## MgS (rock salt, Fm-3m, Z = 4, 300 K, X-ray diffraction)
Lab-measured results
cell volume V: 140.9 Å³

## SiC (P63mc, Z = 8, diffraction)
Lab-measured results
cell volume V: 165.4 Å³

## Cd3Mg (Ni3Sn type, P63/mmc, 8 atoms per cell)
Lab-measured results
cell volume V: 172.1 Å³

## LiNd2HO3 (Immm, Z = 2, 298 K, neutron powder diffraction)
Lab-measured results
cell volume V: 162.4 Å³

## Er4P6O21 (I213, 124 atoms per cell, 150 K, diffraction)
Lab-measured results
cell volume V: 2422 Å³

## TlIn5Se7 (P21/m, 26 atoms per cell, diffraction)
Lab-measured results
cell volume V: 670.9 Å³

## Fe2TiO4 (ulvöspinel, Fd-3m, 56 atoms per cell, approximate, X-ray)
Lab-measured results
cell volume V: 622.8 Å³

## Li (A1, Fm-3m, 4 atoms per cell, produced by deformation at low temperature)
Lab-measured results
cell volume V: 85.77 Å³

## TbSe (NaCl type, Fm-3m, 8 atoms per cell)
Lab-measured results
cell volume V: 189.2 Å³

## Fe4GaSb12 (filled skutterudite, Im-3, Z = 2, metastable compound)
Lab-measured results
cell volume V: 769.8 Å³

## HPbClO (Pnma, Z = 4, diffraction)
Lab-measured results
cell volume V: 277.3 Å³

## LiTaO3 (R3c, hexagonal axes, Z = 6, 298 K, melt Ta/Li ratio 0.95)
Lab-measured results
cell volume V: 317 Å³

## C9H6FNO3S (P-1, 42 atoms per cell, 298 K, diffraction)
Lab-measured results
cell volume V: 484.2 Å³

## KLiZnP2O7 (Pmc21, 48 atoms per cell, diffraction)
Lab-measured results
cell volume V: 645.5 Å³

## ScPO4 (pretulite, I41/amd, 24 atoms per cell)
Lab-measured results
cell volume V: 252.1 Å³

## NiTi (B2, Pm-3m, Z = 1, 298 K)
Lab-measured results
cell volume V: 27.41 Å³

## UGeO4 (scheelite, I41/a, 24 atoms per cell)
Lab-measured results
cell volume V: 290.2 Å³

## ScAs (rock salt (NaCl-type), Fm-3m, Z = 4, 300 K, powder XRD)
Lab-measured results
cell volume V: 163.1 Å³

## CsHgBr3 (E2_1 (perovskite type), Pm-3m, 5 atoms per cell, listed as cubic, diffraction)
Lab-measured results
cell volume V: 193.1 Å³

## Er2Ni3B6 (Cmmm, 22 atoms per cell, diffraction)
Lab-measured results
cell volume V: 230.1 Å³

## Ca2SiO4 (α, P63mc, Z = 2)
Lab-measured results
cell volume V: 178.6 Å³

## MnSb (NiAs type, P63/mmc, 4 atoms per cell)
Lab-measured results
cell volume V: 85.03 Å³

## K2FeF5 (C2/m, 32 atoms per cell, 296 K, diffraction)
Lab-measured results
cell volume V: 483.3 Å³

## Eu2Sn5Au2 (P21/m, 18 atoms per cell, diffraction)
Lab-measured results
cell volume V: 450.7 Å³